Formula & Space group & Case & Functional & Remark & Result & measured \\
\hline
Li₂MgGeS₄ & Pmn2₁ & - & HSE & - & calculated band gap E_g 3.86 eV & - \\
NiO(OH) & Pmn21 & - & r2SCAN+U+rVV10 & - & volume per atom 7.3 Å3/atom & - \\
Na₂FeHfS₄ & I4̄ & - & r²SCAN & - & net spin moment 0.00 μ_B/atom & - \\
Mn₂RuP₂ & P4₂/nmc & - & r²SCAN & - & ΔE_f -0.56 eV per atom & - \\
Ag₃AuBr₄ & P4̄2m & - & HSE06 with spin-orbit coupling & - & calculated band gap E_g 1.54 eV & - \\
FeVO₄ & Pnma & - & r2SCAN+U & - & density 3.94 g cm⁻³ & FeVO4 (P-1): density = 3.68 g/cm³ \\
Cr7O12 & P312 & - & r2SCAN+U & - & maximum local magnetic moment 2.48 μB; magnetization 0.77 T; modulus of the electron spin polarization P(E_F) 100 %; magnetic energy difference ΔE = E_other − E_FM (lowest-energy other order) -52 meV per magnetic atom & - \\
ordered In₀.₅Al₀.₅N & P3m1 & +1.6% equibiaxial strain in (0001), other strain components zero & GGA-PBEsol & - & nearest-neighbor distance averaged over all atoms 1.972 Å; distance from indium to the closest atom in its first coordination shell 2.114 Å; maximum first-shell bond length around indium 2.196 Å & - \\
β-LiAl & Fd3̄m & at a pressure of 10 GPa & RPBE & - & calculated band gap E_g 0.00 eV & LiAl (NaTl type, Fd-3m) at ambient pressure: band gap = 0 eV (metallic, no gap) \\
B2 MgAg & Pm3̄m & - & LDA & without LO-TO splitting & top zone-centre optical mode 217 cm-1 & - \\
L12 LaPd₃ & Pm3̄m & - & r²SCAN & - & G 47 GPa; modulus of elasticity 124 GPa & - \\
MgI₂·2H₂O & C2/m & - & rev-vdW-DF2 & - & net spin moment 0.00 μ_B/atom & - \\
scheelite SrWO₄ & I4₁/a & - & GGA-PBEsol & doubtful & hole conductivity effective mass (directional harmonic mean) 2.406 m₀ & - \\
Rb2Ni2F7 & P4/mmm & - & r2SCAN+U & - & volume per atom 14.4 Å3/atom & - \\
ordered In₀.₅Ga₀.₅Se & R3m & 2D form, 1L & PBE+D3(BJ) & - & energy of cleavage 0.30 J/m^2 & - \\
TiCoH₄ & Cmcm & - & r²SCAN & - & ΔE_f -0.15 eV per atom & - \\
YMnFeSi₂ & I4̄m2 & double counting: fixed, kelvin: 600 & PBEsol+DMFT at 600 K with a fixed double counting & - & share of the density of states projected onto magnetic ions at the poorer gap edge in dynamical mean-field theory (0 if there is no gap or a wide band sets it) 0.0 % & - \\
VMoN₂ & P6₃/mmc & - & GGA-PBE & - & volume per atom 9.3 Å3/atom & - \\
LiNbN₂ & R3̄m & - & r²SCAN & - & net spin moment 0.00 μ_B/atom & - \\
ZrW₂ & Fd3̄m & - & PET-OMAD-S (machine-learned potential) & - & ΔE_f -0.13 eV per atom & - \\
TlGaS₂ & C2/c & - & HSE & - & calculated band gap E_g 2.55 eV & TlGaS2 (monoclinic layered, C2/c): band gap = 2.55 eV (10 K) \\
XeCl₂ & Ibam & - & r²SCAN & - & calculated band gap E_g 2.79 eV & - \\
Ti₂RuRh & Fm3̄m & - & GGA-PBEsol & - & logarithmic average phonon frequency ω_log 15.3 meV; intrinsic London penetration depth 56 nm; clean-limit coherence length 56 nm; superconducting gap variation over the Fermi surface 55 %; λ⟨ω²⟩ 241 meV² & - \\
KUTaO₆ & Cmme & - & r²SCAN & - & density 4.79 g cm⁻³; decomposition energy (negative if stable) 98 meV atom⁻¹; cohesive energy of the solid 6.47 eV per atom & - \\
CuAu-ordered GaAlAs2 & P-4m2 & - & GGA-PBEsol & - & lowest ω_opt(Γ) (< 0 if imaginary) 83.36 cm-1; average κ_L at room temperature 36.18 W/mK; κ_L (⊥ c, 300 K) 38.25 W/mK; κ_ph ∥ c at room temperature 32.05 W/mK; orientation-averaged phonon thermal conductivity at room temperature for isotopically pure material 36.68 W/mK & Al0.5Ga0.5As (alloy, F-43m): thermal conductivity = 11 W/(m K) (alloy) \\
Li₂MgGe & R3̄m & - & r²SCAN & - & density 2.75 g cm⁻³; cohesive energy of the solid 2.52 eV per atom; Fermi-level density of states 0.13 per eV per atom & - \\
ordered ZnGe₀.₅Si₀.₅N₂ & Pc & -3% biaxial strain parallel to (010) & revPBE+D3(BJ) & - & hole conductivity effective mass (directional harmonic mean) 1.090 m₀ & - \\
Ni(OH)₃ & R3c & - & r2SCAN+U+rVV10 & - & calculated band gap E_g 0.00 eV & - \\
Ti₄C₃N & Pm3̄m & - & GGA-PBEsol & - & density 5.148 g cm⁻³; nearest-neighbor distance averaged over all atoms 2.135 Å; unit cell dimension a 4.271 Å; mean C–neighbor distance (6 nearest neighbors) 2.135 Å; mean N–neighbor distance (6 nearest neighbors) 2.135 Å & - \\
CsNa2Bi & Pmmn & - & HSE06 with spin-orbit coupling & - & difference between the direct and fundamental band gaps (HSE06+SOC) 0.00 eV; HSE06 band gap reduction due to spin-orbit coupling 0.39 eV & - \\
LaYNi₂P₂ & P3̄m1 & - & r²SCAN & - & volume per atom 17.9 Å3/atom & - \\
ReB₂ & P6₃/mmc & - & r²SCAN & - & density 12.95 g cm⁻³; cohesive energy of the solid 6.75 eV per atom; Fermi-level density of states 0.338 per eV per atom & ReB2 (hexagonal, P63/mmc): density = 12.68 g/cm³ (theoretical density) \\